Calculated properties

| Crystal | Space group | Case | Theory | Remark | Static dielectric constant | observed |
|---|---|---|---|---|---|---|
| ZrSrSi₂O₇ | C2 | +2% biaxial strain in the (001) plane, other dimensions held | r²SCAN | - | 13.5 | - |
| ZrCa₂S₄ | Pbam | - | r²SCAN | - | 36.6 | - |
| C₈H₈Cl₂CoN₂S₂ | C2/c | - | r²SCAN+rVV10 and HSE06 | - | 4.8 | - |
| CrAl₃Mg₂S₈ | R3̄m | - | r²SCAN and HSE06 | - | 9.8 | - |
| Ag₄CaSrS₄ | C2/m | - | GGA-PBEsol | doubtful | 15.9 | - |
| calcium metavanadate | C2/m | - | r²SCAN | - | 18.5 | static permittivity 10.2 (monoclinic, ceramic, microwave frequency, 95.5% dense) |
| thulium aluminum borate | R32 | - | r²SCAN | - | 9.9 | - |
| CaBa₅Te₆ | C2/m | - | r²SCAN and r²SCAN+rVV10 | - | 11.8 | - |
| potassium plumbate | Cmc2₁ | - | r²SCAN | - | 8.5 | - |
| ZnLa₂BaO₅ | I4/mcm | - | HSE | - | 33.7 | static permittivity 20.3 (polycrystal, microwave dielectric measurement) |
| chromium silicon telluride | R3̄ | - | r²SCAN+rVV10 and PBEsol+U | - | 16.2 | - |
| K3RbGe2As4 | Cm | +1% uniaxial strain along [100] | GGA-PBEsol | doubtful | 12.4 | - |
| C₄H₄I₂ZnN₂ | C2/c | - | r²SCAN+D3(BJ) | - | 7.1 | - |
| Cd2Sn2SbP3 | C2 | - | r²SCAN and r²SCAN+rVV10 | - | 15.1 | - |
| H-type La2Si2O7 | P-1 | +1.5% uniaxial strain along [010], other dimensions held | GGA-PBEsol | - | 15.6 | - |
| VInSbO₆ | C2/c | - | r²SCAN+U and HSE06 | - | 18.0 | - |
| GaFeLa₃S₇ | P6₃ | - | r²SCAN and HSE06 | - | 17.9 | - |
| ZnCdMgTe₃ | Imm2 | - | GGA-PBEsol | doubtful | 10.3 | - |
| BiAsO3 | Pna21 | - | r²SCAN+D4 | - | 15.6 | - |
| zincblende magnesium telluride | - | +1% biaxial strain in the (110) plane | GGA-PBEsol | - | 8.0 | unstrained MgTe (β, wurtzite, P63mc): static permittivity 6.1 |
| Fe3O2(PO4)2 | P21/c | - | r²SCAN+U and HSE06 | - | 12.8 | - |
| SrBaB₂O₅ | P1 | - | r²SCAN | - | 7.9 | - |
| calcium thioaluminate | I422 | - | GGA-PBEsol | - | 12.3 | - |
| BeCN₂ | I4̄2d | - | r²SCAN | - | 6.5 | - |
| AlZn₂AgSe₂S₂ | Fmm2 | - | r²SCAN+D3(BJ) | - | 8.6 | - |
| PbRb₄O₄ | P1̄ | - | r²SCAN | - | 8.3 | - |
| La2MgFeO6 | C2/m | - | r²SCAN+U and HSE06 | - | 27.3 | - |
| GaPSSe₃ | P1 | +1% biaxial strain in the (001) plane | r²SCAN | - | 8.7 | - |
| InCuSrS₃ | P2₁/m | - | r²SCAN | - | 16.4 | - |
| mercury(II) orthoborate | R3̄c | - | r²SCAN and r²SCAN+rVV10 | - | 7.5 | - |
| ternary skutterudite Ge₃Ir₂S₃ | - | - | r²SCAN | - | 16.9 | - |
| Lu2TiO5 | Pnma | - | r²SCAN | - | 14.9 | - |